{"formula": "CaZn5 (Zn5Ca type, P6/mmm, Z = 1)", "source": "lab-measured", "cell volume": "106.6 Å³, or 17.76 Å³ per atom"}
{"formula": "Ni2GeO4 (spinel, Fd-3m, Z = 8)", "source": "lab-measured", "cell volume": "555.4 Å³, or 9.92 Å³ per atom"}
{"formula": "Pr3Al4Si6 (P-3m1, Z = 1, X-ray powder diffraction)", "source": "lab-measured", "cell volume": "272.1 Å³, or 20.93 Å³ per atom"}
{"formula": "C7H7ClN2S (P-1, Z = 2, 100 K, diffraction)", "source": "lab-measured", "cell volume": "414.3 Å³, or 11.51 Å³ per atom"}
{"formula": "GaCuS2 (I-42d, 16 atoms per cell)", "source": "lab-measured", "cell volume": "300.7 Å³, or 18.79 Å³ per atom"}
{"formula": "C10H8ClCuN2S (P-1, 46 atoms per cell, 298 K, diffraction)", "source": "lab-measured", "cell volume": "528.2 Å³, or 11.48 Å³ per atom"}
{"formula": "HfIr3 (Pm-3m, 4 atoms per cell, diffraction)", "source": "lab-measured", "cell volume": "60.51 Å³, or 15.13 Å³ per atom"}
{"formula": "C8H10Cl3PTi (P-1, 46 atoms per cell, 218 K, diffraction)", "source": "lab-measured", "cell volume": "559.6 Å³, or 12.17 Å³ per atom"}
{"formula": "Lu5Te2Au2 (Cmce, 36 atoms per cell, 293 K, diffraction)", "source": "lab-measured", "cell volume": "904.7 Å³, or 25.13 Å³ per atom"}
{"formula": "Nb2Al (tetragonal, P42/mnm, Z = 10)", "source": "lab-measured", "cell volume": "511.4 Å³, or 17.05 Å³ per atom"}
{"formula": "Cu4Bi4S9 (Pnma, Z = 4, diffraction)", "source": "lab-measured", "cell volume": "1468 Å³, or 21.58 Å³ per atom"}
{"formula": "ZrRh3 (Cu3Au-type, Pm-3m, Z = 1, rhodium-rich end of homogeneity range)", "source": "lab-measured", "cell volume": "58.73 Å³, or 14.68 Å³ per atom"}
{"formula": "Ga2MnCo (Fm-3m, 16 atoms per cell, synchrotron powder XRD)", "source": "lab-measured", "cell volume": "198.3 Å³, or 12.39 Å³ per atom"}
{"formula": "PtCoO2 (delafossite, R-3m, hexagonal axes, 12 atoms per cell)", "source": "lab-measured", "cell volume": "122.6 Å³, or 10.22 Å³ per atom"}
{"formula": "Sc3Ni20B6 (W2Cr21B6 type (tau), Fm-3m, Z = 4)", "source": "lab-measured", "cell volume": "1186 Å³, or 10.22 Å³ per atom"}
{"formula": "NdOs4P12 (filled skutterudite, Im-3, Z = 2)", "source": "lab-measured", "cell volume": "524.3 Å³, or 15.42 Å³ per atom"}
{"formula": "H7C5Br3N2 (P21/c, Z = 4, 150 K, diffraction)", "source": "lab-measured", "cell volume": "882.5 Å³, or 12.98 Å³ per atom"}
{"formula": "C3H7O6N5 (P-1, Z = 2, 150 K, diffraction)", "source": "lab-measured", "cell volume": "401.6 Å³, or 9.56 Å³ per atom"}
{"formula": "Li3AlB2O6 (P-1, Z = 2, diffraction)", "source": "lab-measured", "cell volume": "230 Å³, or 9.58 Å³ per atom"}
{"formula": "Mg2Ga (hexagonal, P-62c, Z = 6)", "source": "lab-measured", "cell volume": "372.8 Å³, or 20.71 Å³ per atom"}
{"formula": "BaTm2CuO5 (Pnma, 36 atoms per cell, diffraction)", "source": "lab-measured", "cell volume": "482.1 Å³, or 13.39 Å³ per atom"}
{"formula": "NbSi2 (CrSi2 type, P6222, 9 atoms per cell)", "source": "lab-measured", "cell volume": "131.2 Å³, or 14.58 Å³ per atom"}
{"formula": "Rh (Fm-3m, 4 atoms per cell, 296 K, X-ray diffraction)", "source": "lab-measured", "cell volume": "55.01 Å³, or 13.75 Å³ per atom"}
{"formula": "NiNb3 (L1_2, Pm-3m, Z = 1, metastable phase)", "source": "lab-measured", "cell volume": "69.43 Å³, or 17.36 Å³ per atom"}